rhombohedral BaAu in R-3m
functional: GGA-PBEsol
remark: doubtful
frequency of the lowest Γ-point optical mode (negative values denote imaginary frequencies): 46.81 cm-1

wurtzite AlAs in P6_3mc, -1.2% uniaxial strain along [0001]
functional: r²SCAN
frequency of the lowest Γ-point optical mode (negative values denote imaginary frequencies): 74.89 cm-1
average lattice thermal conductivity at 300 K: 91.11 W/m·K
lattice thermal conductivity perpendicular to the c axis at 300 K: 91.32 W/m·K
c-axis phonon thermal conductivity κ_ph at T = 300 K: 90.69 W/m·K
direction-averaged lattice contribution to the thermal conductivity at 300 K with every element isotopically pure: 91.11 W/m·K
experiment: unstrained AlAs (F-43m): thermal conductivity = 91 W/(m K) (300 K, handbook value); unstrained AlAs (sphalerite, F-43m): thermal conductivity = 84 W/(m K) (300 K)

Rb2CdF2Cl2 in I4/mmm, at 1.5 GPa
functional: vdW-DF3-opt2
frequency of the lowest Γ-point optical mode (negative values denote imaginary frequencies): 56.62 cm-1

orthorhombic PbHgS2 in Amm2
functional: vdW-DF-C09
frequency of the lowest Γ-point optical mode (negative values denote imaginary frequencies): 19.15 cm-1

rhombohedral Be2Mg2Se3Te in R3m
functional: r²SCAN
frequency of the lowest Γ-point optical mode (negative values denote imaginary frequencies): 29.18 cm-1
mean clamped-ion dielectric constant: 5.238
directionally averaged long-wavelength refractive index: 2.289

SiS2 in Pna21
functional: r²SCAN
frequency of the lowest Γ-point optical mode (negative values denote imaginary frequencies): 95.18 cm-1
mean clamped-ion dielectric constant: 4.959
directionally averaged long-wavelength refractive index: 2.227

monoclinic MnCoP4 in P2/m, on the lattice of MnRuP4
functional: r²SCAN
frequency of the lowest Γ-point optical mode (negative values denote imaginary frequencies): 184.0 cm-1

tetragonal Y3Pt2Zn in P4/mmm, on the lattice of Y3Co2Zn
functional: r²SCAN
frequency of the lowest Γ-point optical mode (negative values denote imaginary frequencies): 61.01 cm-1